MS2 run on Ca2Br3Cl (Pm) (remark: doubtful: it includes the strain energy of another functional's geometry) finished: mixing enthalpy with respect to Pnnm CaBr2 and Pnnm CaCl2 = 2.884 meV atom⁻¹
r2SCAN meta-GGA run on K2PbI4 (I4/mmm) finished: calculated band-gap energy = 2.41 eV
r2SCAN+rVV10 run on Fe1 P1 S4 (C2/m) finished: volume = 20.6 A^3/atom
r2SCAN+rVV10 run on LiI (P63/mmc) finished: mass density = 3.89 g/cc, cohesive energy (E_coh) = 2.78 eV per atom; vs experimental value: LiI (Fm-3m): density 4.061 g/cm³ (single crystal, 298 K), cohesive energy 128 kcal/mol, or 2.78 eV per atom (six-coordinate structure)
PBEsol+U run on ilmenite-type CoTiO3 finished: largest on-site spin moment = 2.634 Bohr magnetons; vs experimental value: ordered moment 3.08 μB (for Co, at 1.5 K, by neutron diffraction, on a powder)
r2SCAN+rVV10 run on Cu3 K1 Te3 (C2/m) finished: total magnetic moment per atom = 0.00 μ_B/atom
B3LYP run on rhombohedral GeTe, ε_biax = +2% in the (0001) plane finished: calculated band-gap energy = 1.43 eV; vs experimental value: unstrained GeTe (R3m): optical gap 0.8 eV (crystalline, approximate absorption edge, probably Burstein-shifted above the true gap)
PBE+D3 run on K3LiBr4 (Pm-3m) finished: electron effective mass = 0.45 m_e
r2SCAN meta-GGA run on Fe2 Hf1 O4 (I41/a) finished: maximum magnetic moment on an individual atom = 3.32 Bohr magnetons, saturation magnetic polarisation J_s = 0.00 T, spin polarization ratio at the Fermi energy (absolute value) = 0.0 %, magnetic energy difference ΔE = E_other − E_FM (lowest-energy other order) = -28 meV per magnetic atom
r2SCAN meta-GGA run on B4 Ta1 Zr1 (P6/mmm) finished: mass density = 9.05 g/cc, cohesive energy (E_coh) = 7.29 eV per atom, total DOS at the Fermi energy = 0.211 per eV per atom
DFT-LDA run on Bi1 Hg1 K1 (Pnma) finished: enthalpy of formation = -0.36 eV per atom
r2SCAN meta-GGA run on H1 O2 Sr1 V1 (P4/mmm) finished: mass density = 5.04 g/cc, energy relative to competing phases = -67 meV atom⁻¹, cohesive energy (E_coh) = 5.18 eV per atom